Ag2CdSnTe3Se (Cm) by r²SCAN+rVV10 => formation energy -0.3 eV atom⁻¹
Pd6Zn2Bi (No. 12) by r2SCAN meta-GGA => formation energy -0.3 eV atom⁻¹
Sr2Sb (I4/mmm) by r²SCAN+rVV10 => atomic volume 37 Å^3/atom [experiment: volume = 36.29 Å³/atom (diffraction)]
Al5Sb2As3 (Cm) by WC => calculated VBM–CBM gap 0.9 eV
BaZrTe3 (No. 62) by r²SCAN+rVV10 => stiffness coefficient c11 45.8 GPa, stiffness coefficient c12 26.9 GPa, stiffness coefficient c13 32.1 GPa, stiffness coefficient c22 73.0 GPa, stiffness coefficient c23 23.3 GPa, stiffness coefficient c33 67.6 GPa
B35 CoSn by DFT (PBEsol) => lowest Γ-point optical vibrational wavenumber 82 cm^-1, highest Γ-point phonon frequency without LO–TO splitting 273 cm^-1, r.m.s. frequency √⟨ω²⟩ of the vibrational modes 172.3 cm^-1
C6H24F2N12O10P2 (No. 1) by r²SCAN + SOC => valence-band spin splitting 0.00 meV, spin-splitting energy ΔE (CB) 0.00 meV
Ti2RuNi2Si5 (No. 99) by HSEsol => average DOS within approximately ±0.4 eV of the Fermi level 0.307 states/eV per atom
Fe3Ni4 (No. 139) by r2SCAN meta-GGA => unscreened intraband plasma energy 6.14 eV, unscreened plasma energy (minimum over polarisation directions) 5.89 eV, quasi-static Q_LSPR (−ε_1/ε_2) at 633 nm 0.28, solar absorptance at zero transmittance 35 %, visible light transmittance of a 10 nm film 20 %, hyperbolic window width 0.00 eV
BiCuMo2O8 (No. 1) by r2SCAN meta-GGA (remark: signs depend on the cell's orientation) => piezoelectric charge constant (d11) 0.7 pC/N, piezoelectric charge constant (d12) 3.5 pC/N, piezoelectric charge constant (d13) -8.2 pC/N, piezoelectric charge constant (d14) -1.3 pC/N, piezoelectric charge constant (d15) -13.0 pC/N, piezoelectric charge constant (d16) -3.6 pC/N
quartz (silicon(IV) oxide) (No. 154) by DFT (PBEsol) => wavenumber of the lowest-lying optical phonon at the Brillouin zone centre (negative if imaginary) 119.5 cm^-1, directionally averaged lattice thermal conductivity κ_L at 300 K 5.184 W/(m K), lattice thermal conductivity perpendicular to the c axis at 300 K 4.067 W/(m K), c-axis lattice thermal conductivity at 300 K 7.416 W/(m K), mean κ_lat of the monoisotopic crystal at T = 300 K 5.194 W/(m K) [experiment: thermal conductivity = 7.1 W/(m K) (quartz, polycrystal, 298 K), thermal conductivity = 6.21 W/(m K) (in the basal plane, 300 K, TPRC recommended value from measurements), thermal conductivity = 10.7 W/(m K) (α-quartz, single crystal, along c, 323 K)]
AgLi2LaP2 (No. 164), on the lattice of NaLi2LaP2 by SCAN0 => calculated VBM–CBM gap 1.8 eV
La3InS6 (No. 36) by HSE06 hybrid DFT => calculated E_g^dir 3.26 eV, calculated energy gap including spin-orbit interaction 3.25 eV
lanthanum diphosphide (No. 9), valence-band holes by HSE06 + SOC => S at carrier concentration 1e+18 cm⁻³ and T = 300 K 445 μV K⁻¹, S at carrier concentration 1e+19 cm⁻³ and T = 300 K 252 μV K⁻¹, S at carrier concentration 1e+20 cm⁻³ and T = 300 K 97 μV K⁻¹, S at carrier concentration 1e+21 cm⁻³ and T = 300 K 35 μV K⁻¹
LiLa2VO6 (No. 2) by r2SCAN meta-GGA => mean Li Bader volume 3.0 Å³, mean La Bader volume 18.7 Å³, mean V Bader volume 7.3 Å³, mean O Bader volume 15.3 Å³
Pd3SiTe5 (P31m) by r2SCAN meta-GGA => calculated VBM–CBM gap 0.0 eV